Simulation summary

Crystal & Symmetry & Case & experimental value & Theory & Remark & Result \\
\hline
cubic BeS(100)/orthorhombic AlGaN₂(010) [wurtzite (10-10)] stack & - & - & - & r2SCAN+rVV10 with HSE06 band edges & - & E_v(film) - E_v(substrate) 0.449 eV; E_c(film) - E_c(substrate) 0.139 eV \\
LiBe₂BO₄ & #62 & neutral O vacancy defect & - & r2SCAN meta-GGA & - & ΔM_tot per vacancy 0.00 Bohr magnetons \\
Nb₃SbTe₃ & #176 & - & - & r2SCAN+rVV10 & - & magnetic moment per atom 0.00 μ_B/atom \\
TaHfC & P-1 & - & - & r2SCAN meta-GGA & - & volume 14.9 Å3/atom \\
MoPd₄ & #87 & - & - & r2SCAN meta-GGA & - & PDOS(E_F) of molybdenum 4d orbitals per eV per atom of Mo 1.74; PDOS(E_F) of palladium 4d orbitals per eV per atom of Pd 0.48 \\
C4H10N4O2 & P-1 & - & - & r2SCAN+rVV10 & - & average electron effective mass 1.30 m_0 \\
LiGe₂MoO₆ & #15 & - & - & r2SCAN+U shifted to the HSE06 gap & - & RI (long-wavelength limit) 1.93; optical permittivity ε_opt 3.72; n at 589 nm 1.97; birefringence Δn at long wavelengths 0.030; optical anisotropy Δn (589 nm) 0.036; Abbe's number 27 \\
Cs₂Ag₂ZnAs₂ & #12 & - & - & r2SCAN+rVV10 & - & volume 36.8 Å3/atom \\
Cs₂KNi₃RhTe₆ & #166 & - & - & r2SCAN+rVV10 & - & magnetic moment per atom 0.00 μ_B/atom \\
InP/InGaAs (In fraction 0.625), (001) orientation, at the in-plane lattice constant of AlAs₀.₆₂₅Sb₀.₃₇₅ & - & - & - & HSE06+SOC & - & E_c(second layer) - E_c(first layer) -0.367 eV; E_v(first layer) - E_v(second layer) -0.480 eV; calculated band gap E_g of the first layer 1.393 eV; calculated band gap E_g of the second layer 0.547 eV \\
ferroelectric sodium nitrite & - & - & bulk modulus 21.9 GPa (single crystal, X-ray diffraction in a diamond anvil cell) & r2SCAN0, Reuss's bound, as under hydrostatic pressure & - & B_0 29 GPa \\
PdAu₂Si₂Se₆ & #55 & - & - & HSE06 hybrid DFT & - & calculated VBM–CBM gap 2.15 eV \\
Ba₂CaIr₄Ge₄ & #63 & Mössbauer signal from 193Ir nuclei & - & r2SCAN meta-GGA & - & ⟨δ⟩ relative to Ir metal -0.24 mm/s \\
Cs₃Sb₂Br₉ (caesium antimony bromide) & #164 & - & - & r2SCAN+rVV10 & - & Sb–Br nearest-neighbor distance 2.67 Å; Cs–Br nearest-neighbor distance 3.90 Å \\
Sc₅Co₂AuIn₂ & #127 & - & - & r2SCAN meta-GGA & - & N(E_F) with SOC 0.54 per eV per atom \\
MgZrPt₂Sb₂ & #122 & p-type carriers & - & r2SCAN+SOC & The undoped crystal's own electrons and holes change the coefficient by 10 μV/K or more up to 10¹⁹ per cm³ at 600 K and up to 10¹⁹ at 900 K, and the second set's often at heavier doping and lower temperature too. Those values hang on the gap, and on giving electrons and holes the same relaxation time. HSE06 gives these bands a gap of 0.46 eV & peak thermoelectric power factor per relaxation time at room temperature for a thermopower magnitude of 100 μV/K or more 3.2 ×10¹⁰ W/(m K² s); peak thermoelectric power factor per relaxation time at 600 K for a thermopower magnitude of 100 μV/K or more 15 ×10¹⁰ W/(m K² s) \\